Computed values

With PBEsol, we obtain for CoCuBe2 in I4/mmm a V/N of 9 Å3/atom.
With GW (G0W0 from r2SCAN), we obtain for α-ZrNCl a computed band gap Eg of 3.1 eV. Experiment gives ZrNCl (R-3m) a band gap of 3.0 eV.
Calculations on FeCo2Ge2 in P-6m2 with r2SCAN yield a V/N of 13 Å3/atom.
Calculations on MnO in Cmc21 (transition: Néel) with r2SCAN+U fit to orders yield a Curie–Weiss temperature ΘCW from exchange parameters fitted to magnetic orderings of -884 K, a magnon bandwidth from energy mapping of 75 meV and a magnon velocity vm by energy-mapping analysis of 19.3 km/s. Experimentally, MnO (fcc, Fm-3m) has a Curie-Weiss temperature of -610 K.
Calculations on TaRuNiAl in #99 with PBEsol yield a lattice parameter a of 2.980 Å, a c-axis length of 6.195 Å, a ρ_calc of 11.10 g/cc and an average nearest-neighbour interatomic distance of 2.573 Å.
With r2SCAN+rVV10, we obtain for Sr2NI in #166 an electron DOS mass of 1.24 m0, an electron effective mass in the lightest direction of 0.48 m0, a heaviest principal electron mass of 0.57 m0, a vertical energy gap from the conduction band edge to the next band up of 1.33 eV, a hole density-of-states effective mass of 23.04 m0 and a lowest hole effective mass in any crystal direction of 7.50 m0.
With PET-OMAD-S (machine-learned potential), we obtain for Rb3AgCl4 in #221 a ΔHf of -1.5 eV per atom.
Calculations on ordered Sn0.5Si0.5C in #156 with HSE06@PBE yield a computed band gap Eg of 1.9 eV.